Computed values

When the cesium cerium chloride CsCe₂Cl₆ (P3̄1m) is calculated with r²SCAN+U, the C11 is 21.0 GPa, the C12 is 12.9 GPa, the C13 is 7.7 GPa, the C33 is 8.3 GPa, the C44 is 5.2 GPa and the C15 is 2.1 GPa.
When Ca₂YAg₂ intermetallic (P4/mbm) is calculated with DFT (r2SCAN), the mean Bader effective charge QB of Ca is 1.32 e, the mean Bader effective charge QB of Y is 0.73 e and the mean Bader effective charge QB of Ag is -1.68 e.
When the N_O defect in Lu₃B₅O₁₂ (Pmna) (site 4g at 0.25 0.66 0.25) is calculated with r²SCAN with HSE06 band edges (remark: further charges may be stable), the no-phonon line energy for electron trapping by the defect in charge state 0 is 5.13 eV, the reorganisation energy λ for electron capture by a centre of charge 0 is 1.05 eV, the mean phonon energy of the q → q − 1 electron-capture transition with q = 0 is 103 meV, the lower bound on the Huang–Rhys factor S for electron capture in charge state 0 is 10.2, the classical activation energy for non-radiative electron capture by a centre of charge 0 is 3.93 eV and the luminescence peak if a centre of charge 0 captures an electron radiatively is 4.07 eV.
We ran r²SCAN+rVV10 on Hg2OsCl8 (C2/m) and found that its effective mass of electrons is 47.00 m_0.
We ran DFT (r2SCAN) on NaPb₃ intermetallic (Pm3̄m) and found that its interband ε2 at 3 eV is 4.9 and its interband ε2 at 5 eV is 4.8.
When the Pd (111)/LiYF₄ (112) (scheelite type) interface is calculated with r²SCAN+rVV10 with HSE06 band edges, the ΦBn is 4.74 eV.
We ran DFT (PBEsol) on a (100)-oriented surface of lanthanum tin oxide La₄Sn₂O (I4/mmm) (9.6 Å film) and found that its specific surface energy is 0.9 J m⁻².
When Ca₂SrBaSb₂O (I4mm) is calculated with hybrid DFT (HSE06), the theoretical minimum direct band gap is 1.20 eV, the theoretical Eg^SOC is 0.98 eV and the theoretical lowest direct energy gap with spin–orbit effects is 0.98 eV.
When MnInCr2O6 (P1) (at 600 K) is calculated with r²SCAN+U, the median free path ℓ of the phonons that carry heat is 31 nm, the median group velocity vg of the heat carriers is 3.7 km s⁻¹ and the median phonon scattering time for heat-carrying modes is 7.1 ps.
When the niobium cobalt carbide Nb₃Co₃C (Fd3̄m) is calculated with DFT (r2SCAN), the crystal density is 8.44 g cm⁻³.
We ran DFT (r2SCAN) on Ta₃Rh₂Ir intermetallic (P4/mmm) and found that its absorption cross section per unit volume of a small sphere in water from 400 to 700 nm is 10 μm²/μm³ and its absorption cross section per unit volume of a small sphere in water from 700 to 1350 nm is 6.9 μm²/μm³.
When the thallium tin oxide Tl₂SnO₃ (Pnma) is calculated with HSE06 with spin–orbit coupling, the intrinsic Seebeck coefficient at 900 K with DOS scattering is -679 μV K⁻¹.
When C₂₆H₃₂Cl₂N₄NiO₂ (P1̄) is calculated with r²SCAN+rVV10, the convex hull distance ΔE_hull is 122 meV per atom, the cohesive energy Ec is 4.80 eV atom⁻¹ and the crystal density is 1.58 g cm⁻³.
We ran DFT (r2SCAN) on Mo₃TaC₂N₂ (P6̄m2) and found that its volume is 10 Å³/atom.
When TlNiAlF6 (P312) (+3.6% biaxial strain in the (0001) plane) is calculated with PBEsol+U, the effective mass of electrons is 4.19 m_0.
When R-3c AlF3(0001) on R-3m Ba3V2O8(0001), fit 2 is calculated with r²SCAN+rVV10 with HSE06 band edges, the valence band step from Ba₃V₂O₈ to AlF₃ is -8.84 eV and the conduction band step from Ba₃V₂O₈ to AlF₃ is -3.43 eV.
When Sc8Zr4Ti8N19 (R-3m) is calculated with DFT (r2SCAN), the heat of formation is -2.0 eV atom⁻¹.
We ran DFT (r2SCAN) on a (111)-oriented Cs₄CNCl₃ surface (Aem2) and found that its specific surface energy is 0.2 J m⁻².
When non-crystalline zirconium-tantalum (66 at.% Zr and 34 at.% Ta) is calculated with DFT (r2SCAN) (remark: a learned potential made the glass; some cells are partly ordered), the isochoric specific heat capacity from harmonic phonons at 100 K is 0.156 J/(g K), the isochoric specific heat capacity from harmonic phonons at 150 K is 0.180 J/(g K), the isochoric specific heat capacity from harmonic phonons at 200 K is 0.190 J/(g K), the isochoric specific heat capacity from harmonic phonons at 250 K is 0.195 J/(g K), the isochoric specific heat capacity from harmonic phonons at 300 K is 0.198 J/(g K) and the isochoric specific heat capacity from harmonic phonons at 400 K is 0.201 J/(g K).
Experimentally, CoP2 (P21/c) has a band gap of 0.34 eV (powder, temperature dependence of resistivity). When CoP2 (Pbca) is calculated with DFT (r2SCAN), the theoretical minimum direct band gap is 0.77 eV.
We ran DFT (r2SCAN) on La2PtCuZn4 (Amm2) and found that its La 5d PDOS at EF (states/eV/La atom) is 0.72, its La 4f PDOS at EF (states/eV/La atom) is 0.11, its Pt 5d PDOS at EF (states/eV/Pt atom) is 0.13, its Cu 3d PDOS at EF (states/eV/Cu atom) is 0.046 and its Zn 3d PDOS at EF (states/eV/Zn atom) is 0.008.
When LaCu2BiO2Se2 (P4mm) (+1.5% biaxial strain in the (100) plane) is calculated with DFT (r2SCAN) (remark: without LO-TO splitting), the top zone-centre optical mode is 425 cm^-1.
When the barium strontium niobium oxide Ba₃Sr₃NbO₈ (R3̄m) (at 300 K) is calculated with DFT (r2SCAN), the median free path ℓ of the phonons that carry heat is 6.3 nm, the median group velocity vg of the heat carriers is 2.0 km s⁻¹ and the median phonon scattering time for heat-carrying modes is 3.5 ps.
When SeOF₂ (P2₁) is calculated with r²SCAN+rVV10, the energy spacing of the two uppermost valence bands is 0.01 eV.
We ran DFT (PBEsol) on the Baᵢ⁰ defect in BaPtGa intermetallic (P2₁3) (24-atom cell, from the pure elements) and found that its energy of formation is 1.6 eV.
When Rb2UPu2S6 (C2/m) is calculated with r²SCAN+rVV10, the electron m* (∥ a) is 5.1 m_0 and the electron effective mass me* along the b direction is 9.4 m_0.
We ran r²SCAN+rVV10 on SnGe₃Se₂Te₂ (R3m) and found that its heat of formation is -0.2 eV atom⁻¹.
We ran a learned potential on germanium-tellurium-selenium glass (39 at.% Ge, 30.5 at.% Te and 30.5 at.% Se) and found that its density (d) is 4.826 g cm⁻³, its total atomic number density is 31.822 atoms/nm³ and its average coordination number is 2.824.
When Ti2TaV3C4 (C2) is calculated with DFT (r2SCAN), the heat of formation is -0.8 eV atom⁻¹.
We ran DFT (r2SCAN) on the silver bismuth sulfide Ag₂BiS₃ (P1̄) and found that its bulk modulus B0 is 42 GPa.
When C6H8FNSe2 (P41) is calculated with r²SCAN+D3(BJ) (remark: doubtful: the cell isn't fully relaxed), the heat of formation is -0.1 eV atom⁻¹.
We ran DFT (LDA) on the rubidium indium bismuth iodide Rb₂InBiI₆ (R3) (at 2 GPa) and found that its theoretical direct band gap is 0.794 eV.